Task: estimate the r2SCAN with spin-orbit coupling result for rhombohedral Cs$_{2}$Mg(TeO$_{3}$)$_{2}$ (space group #166).
Answer: energy gap from the r2SCAN meta-GGA with spin-orbit interaction 4.27 eV

Q: What does r2SCAN with spin-orbit coupling give for AuCl (space group I41/amd)?
A: The energy gap from the r2SCAN meta-GGA with spin-orbit interaction is 1.55 eV.

Q: What does r2SCAN with spin-orbit coupling give for tetragonal TlGaTe$_{2}$ (space group #140)?
A: The energy gap from the r2SCAN meta-GGA with spin-orbit interaction is 0.58 eV.
Experiment gives it a band gap of 0.84 eV (thermal gap from electrical transport).

Task: estimate the r2SCAN with spin-orbit coupling result for KNbSe2 (space group P63/mmc).
Answer: energy gap from the r2SCAN meta-GGA with spin-orbit interaction 0.90 eV

Task: estimate the r2SCAN with spin-orbit coupling result for rhombohedral KIO$_{3}$ (space group #160).
Answer: energy gap from the r2SCAN meta-GGA with spin-orbit interaction 2.70 eV
Measurements on KIO3 (P1) find an optical gap of 4.02 eV (single crystal, 298 K, optical absorption edge).

Q: What does r2SCAN with spin-orbit coupling give for tetragonal AgCuI$_{2}$ (space group #115)?
A: The energy gap from the r2SCAN meta-GGA with spin-orbit interaction is 1.30 eV.

Task: estimate the r2SCAN with spin-orbit coupling result for Cs2CdSe2 (space group Ibam).
Answer: energy gap from the r2SCAN meta-GGA with spin-orbit interaction 2.50 eV

Task: estimate the r2SCAN with spin-orbit coupling result for trigonal Pb$_{2}$InS$_{2}$Cl (space group #156).
Answer: energy gap from the r2SCAN meta-GGA with spin-orbit interaction 0.34 eV

Q: What does r2SCAN with spin-orbit coupling give for SbOCl (space group P21/c)?
A: The energy gap from the r2SCAN meta-GGA with spin-orbit interaction is 2.98 eV.

Q: What does r2SCAN with spin-orbit coupling give for hexagonal KSnAs (space group #186)?
A: The energy gap from the r2SCAN meta-GGA with spin-orbit interaction is 0.71 eV.
Measurements on it find a band gap of 0.65 eV (powder, diffuse reflectance).

Task: estimate the r2SCAN with spin-orbit coupling result for trigonal Na$_{2}$PbCl$_{6}$ (space group #149).
Answer: energy gap from the r2SCAN meta-GGA with spin-orbit interaction 1.75 eV

Task: estimate the r2SCAN with spin-orbit coupling result for orthorhombic K$_{2}$Sn$_{2}$BiAs (space group #26).
Answer: energy gap from the r2SCAN meta-GGA with spin-orbit interaction 0.22 eV